Experimental results

Sn4As3 (laitakarite type, R-3m, hexagonal axes, 21 atoms per cell) | measured | conventional cell volume 522 Å³
Cu2CdGeSe4 (I-42m, Z = 2, powder X-ray diffraction) | measured | conventional cell volume 365 Å³
Ta5Si3 (α, Cr5B3 type, I4/mcm, 32 atoms per cell) | measured | conventional cell volume 504 Å³
Cu (Fm-3m, 4 atoms per cell, diffraction) | measured | conventional cell volume 47 Å³
La2Ni5C3 (P4/mbm, 20 atoms per cell, diffraction) | measured | conventional cell volume 280 Å³
LiZn (Fd-3m, Z = 8, diffraction) | measured | conventional cell volume 242 Å³
HfReSi (P-62m, 9 atoms per cell, X-ray powder diffraction) | measured | conventional cell volume 141 Å³
LaPd2Sb2 (P4/nmm, 10 atoms per cell, polycrystal) | measured | conventional cell volume 214 Å³
NiGa (B2, Pm-3m, Z = 1) | measured | conventional cell volume 24 Å³
ZnS (6H, P63mc, 12 atoms per cell) | measured | conventional cell volume 235 Å³
GaH12C4NCl4 (Pbcm, 88 atoms per cell, 100 K, diffraction) | measured | conventional cell volume 1130 Å³
Na (P63/mmc, 2 atoms per cell, 5 K, diffraction) | measured | conventional cell volume 76 Å³
Hg2GeSe4 (low-temperature tetragonal, I-4, Z = 2, 150 K) | measured | conventional cell volume 362 Å³
MnSnPd2 (Fm-3m, Z = 4, polycrystal, X-ray diffraction) | measured | conventional cell volume 260 Å³
V8C7 (P4332, Z = 4) | measured | conventional cell volume 580 Å³
LiCoO2 (layered R-3m, R-3m, hexagonal axes, Z = 3, polycrystal, powder XRD Rietveld) | measured | conventional cell volume 96 Å³
ScNiSb (half-Heusler, MgAgAs type, F-43m, 12 atoms per cell, 300 K, powder X-ray diffraction) | measured | conventional cell volume 224 Å³
Pt (Fm-3m, 4 atoms per cell, diffraction) | measured | conventional cell volume 61 Å³
Mn7C3 (Pnma, 40 atoms per cell, 298 K, diffraction) | measured | conventional cell volume 378 Å³
SeO2 (tetragonal, P42/mbc, 24 atoms per cell) | measured | conventional cell volume 352 Å³
Bi5BrO7 (Cmce, Z = 8, 293 K, diffraction) | measured | conventional cell volume 1960 Å³
AgAlSe2 (I-42d, 16 atoms per cell, experiment) | measured | conventional cell volume 379 Å³
Nb5Si3 (D8_8, P63/mcm, 16 atoms per cell) | measured | conventional cell volume 256 Å³
CuP2H4O4 (Pbca, 44 atoms per cell, 100 K, diffraction) | measured | conventional cell volume 470 Å³